DFT results

r2SCAN+U gives Rb2NiPtF6 (rubidium nickel platinum fluoride) [P4/mmm] a density of 5.92 g/cm³. HSE predicts that TlCa2BiO6 [R3] has a theoretical least direct gap of 2.84 eV. r²SCAN predicts that Na6ZrO5 (sodium zirconium oxide) [I4mm] has a density of 3.23 g/cm³, an energy above competing phases of 13 meV/atom and a cohesive energy of 4.27 eV/atom. r²SCAN gives Sr2BiVO6 [Cmc21] a volume of 16.5 Å³/atom. DFT-LDA predicts that the (11-20) facet of HgGaAlO4 (mercury gallium aluminum oxide) [R3m] (6.3 Å slab) has a surface electron affinity of 5.07 eV. PBEsol+DMFT at 600 K predicts that Li5La2Ni2N4 (lithium lanthanum nickel nitride) [I4/mmm] (double counting: following, kelvin: 600) has a magnetic ions' share of the states at the poorer edge of the gap by DMFT, taken as 0 if there is no gap or a wide band sets it of 0.0 %. PET-MAD-S 1.6 (machine-learned potential) predicts that AlGaP2 (aluminum gallium phosphide) [P-4m2] (2/2 SL) has a volume of 20.4 Å³/atom. GGA-PBEsol gives molybdenum a density of states within about 0.2 eV of the Fermi level of 0.613 states/eV per atom, a mean Fermi velocity of 8.071 10⁵ m/s, a Drude plasma energy (mean over directions) of 8.847 eV and a resistivity times mean free path, ρλ (mean over directions) of 5.854 10⁻¹⁶ Ω m². Experimentally, Mo (Im-3m) has a plasma energy of 5.78 eV (from infrared Drude fit, optical). Experimentally, Mo (Im-3m) has a product of resistivity and mean free path of 6.2 10⁻¹⁶ Ω m² (film, 295 K, by Fuchs' model, Fuchs-Sondheimer fit of resistivity against thickness). r2SCAN+rVV10 predicts that YP12I3 [P-1] has a mean electron effective mass of 0.31 m_e. PET-OMat-S+D3(BJ) (machine-learned potential) predicts that a sheet of AuBr [P42/ncm] (3 layers) has a cleavage energy of 0.31 J/m2. r²SCAN gives Cu5Mn4O8 (copper manganese oxide) [C2/m] a density of 5.07 g/cm³, a cohesive energy of 4.58 eV/atom and a states at Fermi level of 0.277 per eV per atom. r2SCAN+rVV10 predicts that LiBeSb [P63mc] has a density of 4.54 g/cm³, an energy above competing phases of 14 meV/atom and a cohesive energy of 3.09 eV/atom. a learned potential, quasi-harmonic to first order, on a structure that the potential relaxed and DFT didn't predicts that Mg2Rh2Ge (magnesium rhodium germanide) [P4/mbm] has a thermal expansion along c at 300 K by a learned potential of 12.8 10⁻⁶/K. r2SCAN+U gives Na2MnF5 [C2/c] a volume of 13.3 Å³/atom. an optimally tuned hybrid with spin-orbit coupling predicts that WPo3O9 [R-3] has a theoretical band gap of 3.91 eV. HSE predicts that ScNiSb (scandium nickel antimonide) [F-43m] (lattice fixed to that of LuNiSb) has a net magnetic moment of 0.00 μB/atom.